| Formula | Space group | System | Theory | Result | expt. |
|---|---|---|---|---|---|
| CsDySnI6 | P312, trigonal | - | r2SCAN+rVV10 | average electron effective mass 2.20 mₑ | - |
| PtBi3Te | P21/m | - | r2SCAN+rVV10 | Pt-5d N(E_F) per eV per Pt atom 0.12; Bi-6s N(E_F) per eV per Bi atom 0.019; Bi-6p N(E_F) per eV per Bi atom 0.26; Te-5s N(E_F) per eV per Te atom 0.011; Te-5p N(E_F) per eV per Te atom 0.41 | - |
| C18H10N2S2 | Pmn21, orthorhombic | - | r2SCAN+rVV10 | volume per atom 10.4 Å³ per atom | - |
| B5P2AsBi2 | C2, monoclinic | at 5 gigapascals | GW (G₀W₀@r2SCAN) | calculated minimum vertical band gap 2.114 eV | - |
| ordered Cu2Zn0.5Cd0.5SiS2Se2 | P1, triclinic | ε_[010] = -0.5%, uniaxial | hybrid DFT (HSE06) | calculated E_gap 1.96 eV | - |
| CaTi2Au3 | P4/mmm, tetragonal | - | hybrid DFT (HSE06) | near-Fermi-level density of states (DOS, window half-width ≈ 0.2 eV) 0.454 states/eV per atom; near-E_F spin polarization -5.48 %; largest single-site spin moment (m_max) 1.061 Bohr magnetons | - |
| Ca2MgIn3 | Fmmm, orthorhombic | - | DFT (r2SCAN) | DOS at E_F 0.40 per eV per atom | - |
| sillimanite (Al2SiO5) | - | - | hybrid DFT (HSE06) | calculated min. direct gap 7.23 eV | band gap = 9.1 eV (single crystal, XPS valence edge plus core-level electron energy loss onset) |
| cesium tetrathiotungstate (Cs2WS4) | Pnma, orthorhombic | (100) facet, terminated by CsS2 over S, a half layer of W and CsS, from the bulk band edges | hybrid DFT (HSE06) | surface IP 6.22 eV | - |
| CaNiZnSi2 | I-4m2 | - | DFT (r2SCAN) | Drude plasma frequency 4.91 eV; RMS Fermi velocity 6.64 ×10⁵ m/s; λ × ρ_0 14.0 ×10⁻¹⁶ Ω m²; minimum plasma frequency 4.80 eV; ħω_p (max) 5.11 eV; ρλ along the most favorable axis 12.7 ×10⁻¹⁶ Ω m² | - |
| LaTc2Si2B | P4/mmm, tetragonal | - | DFT (r2SCAN) | CIE L* 74; a* value 2; CIELAB b* (+ yellow, − blue) 10; C* (CIELAB color) 10 | - |
| Y12Ni6P | Im-3, cubic | - | DFT (r2SCAN) | Y-4d N(E_F) per eV per Y atom 1.03; Ni-3d N(E_F) per eV per Ni atom 0.45; P-3p N(E_F) per eV per P atom 0.22 | - |